| formula | space group | case | method | remark | result | lab value |
|---|---|---|---|---|---|---|
| V(SeO3)2 | P2_1/c | - | r²SCAN+U | - | electron density of states mass 1.3 m_e; effective density of conduction states at 300 K 3.8e+19 per cm³; distance to the next conduction band of its spin 0.10 eV; distance to the conduction bottom of the other spin 0.76 eV; hole mass 3.1 m_e; hole density of states mass 3.9 m_e | - |
| SnGe3Si6 | I-4m2 | - | r²SCAN | without LO-TO splitting | highest zone-center phonon frequency 471 cm-1 | - |
| CuIn5Se4S4 | P-42m | - | r²SCAN+rVV10 and r²SCAN | - | electron Frohlich coupling 0.465; electron polaron binding 10 meV; electron polaron mass 0.15 m_e; hole Frohlich coupling 1.60; hole polaron binding 36 meV; mean longitudinal polar phonon 22 meV | - |
| EuMgCdTl | F-43m | - | r²SCAN | - | calculated band gap 0.0 eV | - |
| Hf2ZrPd4Sb4 | I-42m | negative charge carriers (e⁻) | r²SCAN with spin–orbit coupling | The undoped crystal's own electrons and holes change the coefficient by 10 μV/K or more up to 10¹⁹ per cm³ at 900 K, and the second set's often at heavier doping and lower temperature too. Those values hang on the gap, and on giving electrons and holes the same relaxation time. HSE06 gives these bands a gap of 0.93 eV | highest power factor over relaxation time (300 K) 18 ×10¹⁰ W/(m K² s); highest power factor over relaxation time (600 K) 51 ×10¹⁰ W/(m K² s); highest power factor over relaxation time (900 K) 81 ×10¹⁰ W/(m K² s) | - |
| GaAlP2 | R3m | +0.75% biaxial strain in the (0001) plane | N12 | - | energy relative to the unstrained cell 1.303 meV/atom; mean in-plane stress, positive in tension 1.513 GPa | - |
| CaMnS2O8 | C2/m | - | LDA+U | - | volume 12 Å³/atom | - |
| NiRuAl2 | P4/mmm | - | r²SCAN | - | mean Bader charge (Ni) -1.44 e; mean Bader charge (Ru) -2.49 e; mean Bader charge (Al) 1.96 e | - |
| Gd2YMg2Si3O11N | I-4 | - | r²SCAN | the magnetic order is undecided | largest atomic moment 6.88 μB | - |
| LiBaIrF6 | P312 | - | r²SCAN | - | mean Bader charge (Li) 0.92 e; mean Bader charge (Ba) 1.77 e; mean Bader charge (Ir) 1.72 e; mean Bader charge (F) -0.73 e | - |
| MoO3 | Cmcm | +1.6% biaxial strain in the (100) plane | r²SCAN | - | calculated smallest direct gap 1.224 eV | MoO3 (orthorhombic alpha-MoO3, Pnma): smallest direct gap 3.2 eV (nanostructure, diffuse reflectance spectroscopy) |
| AlOCl | Pmmn | electrons | HSE06 with spin–orbit coupling | - | Seebeck coefficient at 600 K (doping 1e+18 per cm³) -462 μV/K; Seebeck coefficient at 600 K (doping 1e+19 per cm³) -267 μV/K; Seebeck coefficient at 600 K (doping 1e+20 per cm³) -102 μV/K | - |
| MnPt6Zn | P4/mmm | - | r²SCAN | - | field gradient Vzz (Mn) -0.47 ×10²¹ V/m²; field gradient's asymmetry (Mn) 0.00; quadrupole coupling size (Mn) 3.78 MHz; highest NQR line (Mn) 1.14 MHz; field gradient Vzz (Zn) 0.14 ×10²¹ V/m²; field gradient's asymmetry (Zn) 0.00 | - |
| Zr3Pt2NiGe3 | P3m1 | under biaxial strain of -0.5% in the (11-20) plane | r²SCAN | - | volume 19 Å³/atom | - |
| cubic perovskite TlMnF3 | - | -1% uniaxial deformation along [001] | LDA+U | - | calculated band gap 3.0 eV | - |
| BeSiSb2 | I-42d | - | r²SCAN+rVV10 and r²SCAN | - | electron Frohlich coupling 0.027; electron polaron binding 0.78 meV; electron polaron mass 0.32 m_e; hole Frohlich coupling 0.026; hole polaron binding 0.75 meV; hole polaron mass 0.28 m_e | - |